With r2SCANh, we obtain for NaCuSe₂ (#14) a net magnetic moment μ of 0.0 Bohr magnetons per atom. Calculations on Sr₄OF₆ (#137) with hybrid DFT (HSE06) yield a calculated band gap of 5.5 eV. With DFT (r2SCAN), we obtain for YHf₂Cu₆ (#191) an Im ε_inter at ħω = 3 eV of 9.5 and an Im ε_inter at ħω = 5 eV of 5.6. Calculations on Na₂TeO₃ (#14) with DFT (r2SCAN) yield a bulk modulus K of 40 GPa. With r2SCAN+rVV10, we obtain for Sn3SbTe2 (I4mm) a mean Bader effective charge Q_B of Sn of 0.57 e, a mean Bader effective charge Q_B of Sb of -0.41 e and a mean Bader effective charge Q_B of Te of -0.64 e. Calculations on Hf₃CrSe₈ (#164) with PBEsol+DMFT yield a maximum PM-phase persistent d-shell moment of 3.124 μB and a largest instantaneous d-electron local moment of 3.368 μB. Calculations on MgO₂ (#205) with DFT (r2SCAN) yield a density ρ of 3.31 g/cc, a formation energy with respect to competing phases of 121 meV/atom and an atomization energy per atom of 4.33 eV atom⁻¹. Experiment gives MgO2 (Pa-3) a density of 3.3 g/cm³ and a cohesive energy of 303.6 kcal/mol, or 4.388 eV per atom (single crystal, atomization enthalpy at 298.15 K). Calculations on EuMo(PO₄)₂ (#2) with r2SCAN+U yield a Eu-5d N(E_F) per eV per Eu atom of 0.014, a Eu-4f N(E_F) per eV per Eu atom of 4.63, a Mo-4d N(E_F) per eV per Mo atom of 1.19, a P-3p N(E_F) per eV per P atom of 0.018 and an O-2p N(E_F) per eV per O atom of 0.11. Calculations on CoV (#221) with vdW-DF2 yield a net magnetic moment μ of 0.9 Bohr magnetons per atom. With r2SCAN+rVV10, we obtain for Cs₂TcCl₂F₄ (#12) an electric field gradient V_zz at Cs of -6.58 ×10²¹ V/m², an electric field gradient asymmetry η at the cesium nucleus of 0.75, a Cs quadrupolar coupling constant C_Q (absolute value) of 0.546 MHz, a highest Cs NQR frequency of 0.110 MHz, an electric field gradient V_zz at Tc of 7.14 ×10²¹ V/m² and an electric field gradient asymmetry η at the technetium nucleus of 0.33. With r2SCAN+rVV10, we obtain for C₁₃H₁₆O₄S (#4) an electric field gradient V_zz at S of -1.69 ×10²¹ V/m², an electric field gradient asymmetry η at the sulfur nucleus of 0.25, a S quadrupolar coupling constant C_Q (absolute value) of 2.83 MHz and a highest S NQR frequency of 1.43 MHz. With DFT (r2SCAN), we obtain for the (11-1) MnNb₃O₆ surface (#12) (outermost layer 2 O, subsurface O) an on-site magnetic moment μ of the outermost Mn atoms of 4.20 μB. Calculations on HfZrSi (#46) with DFT (r2SCAN) yield an Im ε_inter at ħω = 3 eV of 16 and an Im ε_inter at ħω = 5 eV of 8.0. Calculations on Si_B in Pb₂B₂O₅ (#1) (Wyckoff position 1a at (0.2, 0.35, 0.01), chemical potentials most favourable to the defect) with r2SCAN with HSE06 band edges (remark: further charges may be stable) yield an E_f(q = +1, E_F = E_VBM) of -1.82 eV. Calculations on a hexagonal Sr(0001)/tetragonal Ba₄As₂O(001) Schottky contact with r2SCAN+rVV10 with HSE06 band edges (remark: this method failed a lab check: a barrier's change between two metals on one substrate) yield an n-type barrier height of -0.294 eV and a p-type barrier height of 1.43 eV. Calculations on In₂Ga₂AlSb₅ (#160) with AM05 yield a formation enthalpy of -0.1 eV atom⁻¹. Calculations on Ti₄AgIn (#65) with DFT (r2SCAN) (remark: metallic, and in good metals electrons carry most of the heat) yield a K/μ of 2.86, a speed of sound (longitudinal) of 4.98 km s⁻¹, a transverse sound velocity of 2.43 km s⁻¹, an average acoustic velocity of 2.73 km s⁻¹, a Debye temperature (Θ_D) of 312 K and a κ_min of 0.80 W m-1 K-1. With DFT (r2SCAN), we obtain for NiSiTe (#29) a vibrational Helmholtz free energy at 50 K of 38 meV/atom, a vibrational Helmholtz free energy at 100 K of 35 meV/atom, a vibrational Helmholtz free energy at 200 K of 20 meV/atom, a vibrational Helmholtz free energy at 298 K of -5 meV/atom, a vibrational Helmholtz free energy at 600 K of -124 meV/atom and a vibrational Helmholtz free energy at 1000 K of -340 meV/atom. Calculations on Fm-3m Au(110) on Ama2 Sr2SnS4(100), fit 2 with r2SCAN+rVV10 with HSE06 band edges (remark: this method failed a lab check: a barrier's change between two metals on one substrate) yield an n-type barrier height of 0.974 eV and a p-type barrier height of 2.61 eV. Calculations on CaRh₂O₄ (#227) with DFT (r2SCAN) (remark: without LO-TO splitting) yield a highest optical phonon frequency at Γ of 623 cm⁻¹. With DFT (r2SCAN), we obtain for TiBe₂ (#191) a V/N of 11 Å3/atom. Calculations on Ti8ON7 (Fm-3m) (at 300 K) with DFT (r2SCAN) yield an upper cut-off frequency enclosing 50% of the integrated spectral thermal conductivity κ(ω) of 133 cm⁻¹ and an upper cut-off frequency enclosing 90% of the integrated spectral thermal conductivity κ(ω) of 203 cm⁻¹. With DFT (r2SCAN), we obtain for Na₃OsO₄(OH)₂ (#11) an effective mass of holes in the b direction of 19 mₑ and an effective hole mass along a direction tilted 14° from the c axis of 25 mₑ. With r2SCAN shifted to the HSE06 gap, we obtain for SmCdB5O10 (P21/c) a refractive index extrapolated to infinite wavelength of 1.75, an optical permittivity ε_opt of 3.06, a n(589 nm) of 1.76, a zero-frequency electronic birefringence Δn(0) of 0.032, a double refraction for 589 nm light of 0.034 and an Abbe number (ν_d) of 72. With DFT (r2SCAN), we obtain for VAu₃ (#129) a V/N of 17 Å3/atom. Calculations on a disordered solid solution of Sc₂Te₀.₃₁₂Se₂.₆₈₈ (#70) with r2SCAN+rVV10 yield an enthalpy of mixing of 8.5 meV/atom, an alloy interaction parameter of 0.152 eV per shared site, a density ρ of 4.65 g/cc and an excess volume relative to Vegard's law of 0.1 %. Calculations on the (001) CaNiGe surface (#129) (outermost layer Ca, subsurface Ge) with DFT (r2SCAN) yield a mean in-plane tensile surface stress of 0.8 N/m. Calculations on GdAgSi (#189) with DFT (r2SCAN) yield a density of states at the Fermi level of 0.10 per eV per atom. Calculations on C₂₄H₂₈F₁₀N₂O₆ (#2) with r2SCAN+rVV10 yield a ΔE_hull of 365 meV/atom, an atomization energy per atom of 4.58 eV atom⁻¹ and a density ρ of 1.64 g/cc. With r2SCAN + SOC, we obtain for CB electrons in Ca₂Bi₂O₂S₃ (#12) a thermoelectric power at 900 K and a carrier density of 1e+18 cm⁻³ of -703 μV/K, a thermoelectric power at 900 K and a carrier density of 1e+19 cm⁻³ of -505 μV/K, a thermoelectric power at 900 K and a carrier density of 1e+20 cm⁻³ of -306 μV/K and a thermoelectric power at 900 K and a carrier density of 1e+21 cm⁻³ of -110 μV/K. With DFT (PBE), we obtain for tetragonal LaOCl (P4/nmm) a V/N of 20 Å3/atom. In the lab, it shows a volume of 19.47 Å³/atom (293 K, diffraction). Calculations on Sr₂WMoO₆ (#14) with r2SCAN+U yield an elastic tensor component C44 of 61.1 GPa, an elastic tensor component C55 of 61.0 GPa, an elastic tensor component C66 of 88.0 GPa, an elastic tensor component C15 of -12.5 GPa, an elastic tensor component C25 of -0.1 GPa and an elastic tensor component C35 of 9.3 GPa.